First-principles data

hybrid DFT (HSE06) run on RaSr2S3 [P-3m1, No. 164] finished: calculated band gap = 3.25 eV
DFT (r2SCAN) run on MgCu2GeSe4 [I-42m], +1.5% uniaxial strain along [001] finished: lattice constant a = 5.688 Å, lattice constant c = 11.23 Å, density = 4.936 g/cm³, mean distance to the nearest neighbour = 2.431 Å, shortest distance from Cu to its first shell of neighbours = 2.412 Å, longest distance from Cu to its first shell of neighbours = 2.412 Å
r2SCAN+rVV10 with HSE06 band edges run on Pd(NO3)2 [P21/c], Pd vacancy, in equilibrium with the phases into which the crystal would decompose finished: formation energy with Fermi level in mid gap = 1.14 eV
DFT (r2SCAN) run on Zr2ZnSi [Amm2, No. 38] finished: plasma frequency = 3.88 eV, rms Fermi velocity = 4.37 ×10⁵ m/s, resistivity times mean free path = 14.4 ×10⁻¹⁶ Ω m², lowest plasma frequency = 3.16 eV, highest plasma frequency = 4.91 eV, resistivity times mean free path along best axis = 8.66 ×10⁻¹⁶ Ω m²
DFT-PBEsol run on HgZnSn2Sb4 [I-4, No. 82], at 4.5 gigapascals finished: lowest optical phonon at the zone centre (negative if imaginary) = 11.63 cm⁻¹
the Wannier-Mott model (on r2SCAN's masses and permittivity) run on MgIn2GeN4 [I-42m, No. 121] (remark: by the Wannier-Mott model) finished: binding energy of the lowest singlet exciton on G0W0's levels = 0.037 eV
DFT (r2SCAN) run on ZrAu6Al2 [P-3m1, No. 164] finished: calculated band gap with spin-orbit coupling = 0.00 eV
r2SCAN+rVV10 with HSE06 band edges run on W2MoSe2S4 [P-6m2, No. 187], Sm_W, growth conditions giving the lowest defect formation energy (remark: further charges may be stable) finished: formation energy with Fermi level at valence band top (charge +1) = 5.12 eV, formation energy with Fermi level at valence band top (charge 0) = 4.72 eV, formation energy with Fermi level at valence band top (charge -1) = 5.00 eV
r2SCAN + spin-orbit coupling run on Sr3CaTe4 [Cmmm, No. 65], mobile holes (h⁺) finished: Seebeck coefficient at 300 K (doping 1e+18 per cm³) = 460 μV/K, Seebeck coefficient at 300 K (doping 1e+19 per cm³) = 266 μV/K, Seebeck coefficient at 300 K (doping 1e+20 per cm³) = 102 μV/K, Seebeck coefficient at 300 K (doping 1e+21 per cm³) = 28 μV/K
DFT (r2SCAN) run on NaTaF6 [P42/mcm, No. 132] finished: density = 4.826 g/cm³, mean distance to the nearest neighbour = 1.957 Å, lattice constant a = 4.892 Å, lattice constant c = 9.143 Å, mean distance from the Na site to its 4 nearest neighbours = 2.298 Å
DFT (r2SCAN) run on Ba2OFAt [C2/m, No. 12], Na_Ba (5-fold site), site fraction 1/12 finished: lattice constant a = 14.19 Å, lattice constant b = 4.402 Å, lattice constant c = 10.68 Å, mean distance from the doped site to its 5 nearest neighbours = 2.430 Å, change in volume per atom = -1.690 %
r2SCAN+rVV10 run on PuSn2I6 [C2/m, No. 12] finished: spin polarisation of current = -40 %
r2SCAN+U run on CuFeCrO4 [P4122] finished: hole mass (in the ab plane) = 6.6 m_e, hole mass (along c) = 4.5 m_e
WC run on K5AgO2Po [P4/mmm] finished: lowest optical phonon at the zone centre (negative if imaginary) = 58.90 cm⁻¹
r2SCAN+rVV10 shifted to the HSE06 gap run on SnS2 [I-42d, No. 122] finished: refractive index at long wavelengths = 2.39, electronic permittivity = 5.70, refractive index at 589 nm = 2.55, birefringence at long wavelengths = 0.030, birefringence at 589 nm = 0.018, Abbe number = 10; vs lab value: SnS2 (CdI2 type, P-3m1): refractive index 2.72 (single crystal, at 2100 nm, in the basal plane, 300 K, reflectivity), size of the birefringence 0.69 (single crystal, at 690 nm); SnS2 (P-3m1): electronic permittivity 5.7 (along c)
DFT (r2SCAN) run on Ba2MgSn6 [P-3m1, No. 164] finished: interband ε2 (3 eV) = 16, interband ε2 (5 eV) = 4.7
r2SCAN+U+rVV10 run on Cs3MnCl7 [P4/mbm, No. 127] finished: energy above hull = 30 meV/atom, density = 3.43 g/cm³
DFT (r2SCAN) run on ScCuOS [P4/nmm, No. 129] finished: volume = 13.6 Å³/atom
DFT (r2SCAN) run on La2Pt4ZnAl3 [P-4m2] finished: states at the Fermi level per eV per atom of its element (La 5d) = 1.19, states at the Fermi level per eV per atom of its element (La 4f) = 0.13, states at the Fermi level per eV per atom of its element (Pt 5d) = 0.33, states at the Fermi level per eV per atom of its element (Zn 3d) = 0.015, states at the Fermi level per eV per atom of its element (Al 3p) = 0.74
r2SCAN+D3(BJ) run on MoW3S8 [Imm2], -0.5% uniaxial strain along [100] finished: hole mass (harmonic mean over directions) = 0.677 m_e, energy relative to the unstrained cell = 0.368 meV/atom, uniaxial stress, positive in tension = -1.212 GPa
DFT-PBEsol run on Rb2Cs2HgP2 [R-3m, No. 166] finished: energy of formation = -0.35 eV/atom
hybrid DFT (HSE06) run on Cd5TeSe4 [I-4, No. 82] finished: calculated least direct gap = 1.49 eV, calculated band gap with spin-orbit coupling = 1.31 eV; vs lab value: CdSe0.8Te0.2 (alloy, P63mc): band gap 1.56 eV (film, optical absorption), band gap 1.56 eV (film, optical absorption)
DFT (r2SCAN) run on La3Sn [Pm-3m, No. 221], (100) face, terminated by 2 La over LaSn and, on the other side, terminated by LaSn over 2 La finished: mean surface energy = 0.79 J/m², mean tensile surface stress averaged over directions = 1.4 N/m
r2SCAN+D3(BJ)-ATM run on Ba2LaTaO6 [R-3, No. 148], Se_O, site fraction 1/18 finished: calculated widest gap near the Fermi level = 3.027 eV, calculated gap between filled and empty levels = 3.027 eV
DFT (r2SCAN) run on Sc6NiPd5 [Immm, No. 71] finished: plasma frequency = 5.98 eV, rms Fermi velocity = 6.27 ×10⁵ m/s, resistivity times mean free path = 9.02 ×10⁻¹⁶ Ω m², lowest plasma frequency = 5.74 eV, highest plasma frequency = 6.12 eV, resistivity times mean free path along best axis = 8.54 ×10⁻¹⁶ Ω m²
DFT-PBEsol run on BaCuScSe3 [P21/m] finished: volume = 24.1 Å³/atom
r2SCAN + spin-orbit coupling run on ScAsSe [Pnma, No. 62] finished: valence spin splitting = 0.00 meV, valence spin splitting coefficient α = 0.00 eV Å, conduction spin splitting = 0.00 meV, conduction spin splitting coefficient α = 0.00 eV Å
MACE-MPA-0+D3(BJ) (machine-learned potential) run on CO2 [P42/mnm], started as P42/mnm (remark: doubtful: it relaxed to a cell whose proportions differ from the given one's by over 8%) finished: volume = 17.1 Å³/atom; vs lab value: CO2 (Pa-3): volume 14.82 Å³/atom (150 K, diffraction)
DFT (r2SCAN) run on Sr2MgSn2 [C2/m] finished: permittivity at 633 nm (ε1) = 13, permittivity at 633 nm (ε2) = 19
DFT (r2SCAN) run on LaSeO3F [P-1, No. 2], -1.5% uniaxial deformation along [001] finished: lowest optical phonon at the zone centre (negative if imaginary) = 30.48 cm⁻¹, mean electronic relative permittivity = 2.797, long-wavelength refractive index (mean over directions) = 1.672
r2SCAN+rVV10 run on AuO [C2/m, No. 12] finished: elastic constant (C44) = 34.0 GPa, elastic constant (C55) = 10.9 GPa, elastic constant (C66) = 1.0 GPa, elastic constant (C15) = -12.2 GPa, elastic constant (C25) = -3.7 GPa, elastic constant (C35) = -18.8 GPa
DFT (r2SCAN) run on HfAl2Ge [I4/mmm] finished: mean Bader charge (Hf) = 1.04 e, mean Bader charge (Al) = 0.10 e, mean Bader charge (Ge) = -1.24 e